Computed values

crystal & space group & method & result & measured \\
\hline
Ag1 Au1 O2 & #12 & HSE06 & computed minimum vertical gap between the valence and conduction bands 1.52 eV; bandgap calculated with spin–orbit coupling (SOC) 1.22 eV; computed smallest direct gap including spin–orbit coupling (SOC) 1.61 eV & - \\
Cu1 In1 Mg2 S4 & #121 & HSE06 & computed minimum vertical gap between the valence and conduction bands 2.44 eV; bandgap calculated with spin–orbit coupling (SOC) 2.43 eV & - \\
Ac2NI3 & C2/m & HSE06 & computed minimum vertical gap between the valence and conduction bands 2.42 eV & - \\
Ca1 Mg1 O8 Sc4 & #160 & HSE06 & computed minimum vertical gap between the valence and conduction bands 5.65 eV; bandgap calculated with spin–orbit coupling (SOC) 5.65 eV & - \\
C$_9$H$_{11}$Cu$_2$N$_{15}$ & #2 & HSE06 & computed minimum vertical gap between the valence and conduction bands 3.13 eV & - \\
At1 Ba1 Ni1 O6 & #5 & HSE06 & computed minimum vertical gap between the valence and conduction bands 2.21 eV; bandgap calculated with spin–orbit coupling (SOC) 2.21 eV & - \\
ZnAl$_2$S$_4$ (zinc aluminum sulfide) & #111 & r2SCAN & computed minimum vertical gap between the valence and conduction bands 3.52 eV & - \\
Cr5 In1 Se8 & #12 & HSE06 & computed minimum vertical gap between the valence and conduction bands 1.03 eV & - \\
Bi1 F6 Li1 Zn1 & #163 & HSE06 & computed minimum vertical gap between the valence and conduction bands 6.44 eV; bandgap calculated with spin–orbit coupling (SOC) 5.12 eV; computed smallest direct gap including spin–orbit coupling (SOC) 5.22 eV & - \\
BaGa$_4$Se$_7$ (BGSe) & #31 & HSE06 & computed minimum vertical gap between the valence and conduction bands 2.70 eV; bandgap calculated with spin–orbit coupling (SOC) 2.64 eV & BaGa4Se7 (Pc): band gap 2.73 eV, band gap 2.91 eV (80 K) \\
CoFe$_2$O$_4$ (cobalt ferrite) & #74 & HSEsol & computed minimum vertical gap between the valence and conduction bands 1.96 eV & - \\
HgZn3S4 & Pmn21 & r²SCANh & computed minimum vertical gap between the valence and conduction bands 2.39 eV; bandgap calculated with spin–orbit coupling (SOC) 2.39 eV; mass per unit volume 5.20 g/cm³; energy relative to the most stable decomposition products 14 meV/atom & - \\